compound & space group & theory & result & experiment \\
\hline
M'-YTaO4 & P2/c & HSE06 & computed least direct gap 6.15 eV; density 7.53 g/cm³; energy above competing phases -61 meV/atom & YTaO4 (C2/c): band gap 5.0 eV (transmittance); YTaO4 (M' monoclinic, P2/c): density 7.55 g/cm³ (lightly doped phosphor) \\
VAg₃S₄ & P4̄3m, No. 215 & HSE06 & computed least direct gap 1.97 eV & - \\
rutile-type iron(II) fluoride & - & r²SCAN+U & computed least direct gap 3.10 eV & - \\
ZnMnBaP₂ & I4̄m2, No. 119 & HSE06 & computed least direct gap 1.41 eV & - \\
zinc thioaluminate & Fd3̄m, No. 227 & HSE06+D3 & computed least direct gap 3.49 eV; density 3.39 g/cm³; energy above competing phases -55 meV/atom & density 3.3 g/cm³ (spinel) \\
CdTl₂GeTe₄ & I4̄2m, No. 121 & HSE06 & computed least direct gap 0.97 eV & - \\
cesium silver bismuth bromide & R3̄m, No. 166 & HSEsol & computed least direct gap 1.80 eV; computed band gap with spin-orbit coupling 1.05 eV; density 4.91 g/cm³; energy above competing phases 24 meV/atom & Cs2AgBiBr6 (Fm-3m): smallest direct gap 2.5 eV (film, optical absorption); Cs2AgBiBr6 (double perovskite, Fm-3m): band gap 2.19 eV \\
Mn₂La₃As₂F₇ & Imm2, No. 44 & GGA-PBE & computed least direct gap 0.87 eV & - \\
Tl₄RbCl₅ & Pmn2₁, No. 31 & r²SCAN+rVV10 & computed least direct gap 2.42 eV & - \\
germanium dichloride & Pnma, No. 62 & HSE06 & computed least direct gap 3.97 eV & - \\
Cr₂ZnF₆ & P2₁/c, No. 14 & HSE06 & computed least direct gap 3.36 eV & - \\
SrSnS2 & R-3m & HSE06 & computed least direct gap 1.90 eV & - \\
AgAlSi2As4 & I-4 & HSE06 & computed least direct gap 1.49 eV & - \\
UBa₃O₆ & R3̄, No. 148 & HSE06 & computed least direct gap 4.24 eV & - \\
TeOF₂ & P2₁, No. 4 & HSE06 & computed least direct gap 5.69 eV & - \\
TaHf₂SrN₅ & Cm, No. 8 & GGA-PBEsol & computed least direct gap 1.29 eV & - \\